{"formula": "tetragonal Ag1 Ga1 Te2", "sg": "I4̄2d", "case": "-3% isotropic strain within the (110) plane", "xc": "PET-OMat-S (machine-learned potential)", "remark": "without LO-TO splitting", "maximum zone-center phonon frequency (no LO-TO splitting) [1/cm]": 201}
{"formula": "Ba2AuO2Br", "sg": "R-3m", "xc": "PBEsol", "remark": "without LO-TO splitting", "maximum zone-center phonon frequency (no LO-TO splitting) [1/cm]": 589}
{"formula": "InAl2P2As", "sg": "P63mc", "xc": "PBEsol", "remark": "without LO-TO splitting", "maximum zone-center phonon frequency (no LO-TO splitting) [1/cm]": 445}
{"formula": "2H-MoTe₂", "sg": "P6₃/mmc", "expt.": "highest zone-centre phonon = 290 cm⁻¹ (micro-Raman)", "xc": "r²SCAN+rVV10", "remark": "without LO-TO splitting", "maximum zone-center phonon frequency (no LO-TO splitting) [1/cm]": 293}
{"formula": "monoclinic F2 H4 P2 Sn1", "sg": "C2/m", "xc": "r²SCAN+D3(BJ)", "remark": "without LO-TO splitting", "maximum zone-center phonon frequency (no LO-TO splitting) [1/cm]": 2489}
{"formula": "YAlOSe2", "sg": "P4/nmm", "xc": "HSE06", "remark": "without LO-TO splitting", "maximum zone-center phonon frequency (no LO-TO splitting) [1/cm]": 543}
{"formula": "LaY3O6", "sg": "C2", "xc": "r2SCAN", "remark": "without LO-TO splitting", "maximum zone-center phonon frequency (no LO-TO splitting) [1/cm]": 577}
{"formula": "rhombohedral Ca7 Ir2 Ni1 O12", "sg": "R32", "xc": "r²SCAN+U", "remark": "without LO-TO splitting", "maximum zone-center phonon frequency (no LO-TO splitting) [1/cm]": 667}
{"formula": "hexagonal F1 Li1", "sg": "P6₃/mmc", "expt.": "F1 Li1 (Fm-3m): highest zone-centre phonon = 305.2 cm⁻¹", "xc": "r2SCAN", "remark": "without LO-TO splitting", "maximum zone-center phonon frequency (no LO-TO splitting) [1/cm]": 452}
{"formula": "tetragonal Ag1 Au1 Sr2", "sg": "P4/mmm", "xc": "PBEsol", "remark": "without LO-TO splitting", "maximum zone-center phonon frequency (no LO-TO splitting) [1/cm]": 134}
{"formula": "orthorhombic O5 S1 Ti1", "sg": "Pnma", "xc": "r2SCAN", "remark": "has imaginary modes; without LO-TO splitting", "maximum zone-center phonon frequency (no LO-TO splitting) [1/cm]": 1266}
{"formula": "hexagonal Al1 K1 O2", "sg": "P6₃/mmc", "xc": "r2SCAN", "remark": "without LO-TO splitting", "maximum zone-center phonon frequency (no LO-TO splitting) [1/cm]": 792}